First-principles data

six-layer hexagonal RuBaO3 by HSE06 -> theoretical gap of one spin 2.30 eV
Ni3Cu (Pnma) by r2SCAN + SOC -> spin magnetisation 0.54 T
tetragonal AgLuO (P4/nmm) by MACE-MPA-0 (machine-learned potential) -> volume 17.4 Å³ per atom
tetragonal InTlTeSe4 (I-4) by r2SCAN+rVV10 -> density 6.25 g/cm³, energy above competing phases 60 meV/atom, cohesive energy 2.94 eV/atom
monoclinic YK3F6 (P2_1/c), p-type carriers by r2SCAN + SOC (remark: The holes are so heavy that they may hop rather than move in bands, which the calculation assumes) -> highest power factor over relaxation time (300 K) 4.6 ×10¹⁰ W/(m K² s), highest power factor over relaxation time (600 K) 4.0 ×10¹⁰ W/(m K² s), highest power factor over relaxation time (900 K) 3.8 ×10¹⁰ W/(m K² s)
orthorhombic RhCa3 (Pnma) by r2SCAN -> colour CIELAB (L*) 77, colour CIELAB (a*) 1, colour CIELAB (b*) 2, colour CIELAB (C*) 3
orthorhombic Ga7Mn5Zr (Imm2) by r2SCAN -> mean Bader charge (Zr) 1.48 e, mean Bader charge (Mn) 0.14 e, mean Bader charge (Ga) -0.31 e
beta-tungsten oxide (W10O29) by r2SCAN+U -> spin moment of W 0.08 μB
Sn3GeTe4 (R3m), at 300 K by r2SCAN+rVV10 -> lattice thermal conductivity 2.0 W/(m K), isotopically pure lattice thermal conductivity 2.0 W/(m K), lattice thermal conductivity in 100 nm grains 1.8 W/(m K), lattice thermal diffusivity 1.5 mm²/s, isochoric heat capacity 1.31 MJ/(m³ K), heat capacity weighted anharmonic linewidth percent of frequency 3.0
orthorhombic K3FrI4 (Cmmm) by r2SCAN+D3(BJ)-ATM -> energy of formation -1.88 eV per atom
tetragonal PbO (P4/nmm) by HSE06 -> theoretical least direct gap 2.97 eV [experiment: smallest direct gap 2.84 eV (300 K, optical absorption)]
Ag4Au7Ge (P-1) by r2SCAN -> electrons per atom (filled shells, Ag 4d) 9.9, band centre from the Fermi level (filled shells, Ag 4d) -4.52 eV, electrons per atom (filled shells, Au 5d) 9.7, band centre from the Fermi level (filled shells, Au 5d) -4.42 eV, electrons per atom (filled shells, Ge 4s) 1.7, band centre from the Fermi level (filled shells, Ge 4s) -8.56 eV
Zr13Zn2 (P-1), (212) surface by r2SCAN -> surface energy 1.67 J/m²
RuB2 on BP(001) by r2SCAN -> interface energy 2.00 J/m²
orthorhombic SrSnO3 (Pnma), Sr on Sn's site, in the growth that favours it most by r2SCAN with HSE06 band edges (remark: further charges may be stable) -> formation energy with Fermi level in mid gap 3.57 eV
SnTeSe (C2/m) by r2SCAN+rVV10 -> mean phonon frequency 115 cm-1, Debye temperature of the mean phonon frequency 221 K, widest phonon gap 0 cm-1, zero point energy 21.4 meV/atom, isochoric specific heat at 298 K 0.223 J/(g K)